DFT results

Q: What does r2SCAN+rVV10 give for tetragonal indium monotelluride?
A: The enthalpy of formation is -0.37 eV atom⁻¹.
Measurements on it find a formation enthalpy of -71.2 kJ/mol, or -0.369 eV/atom (298.15 K, direct synthesis in a calorimetric bomb).

Task: estimate the r2SCAN result for ordered AlP₀.₆Sb₀.₄ (space group #160).
Answer: enthalpy of formation -0.47 eV atom⁻¹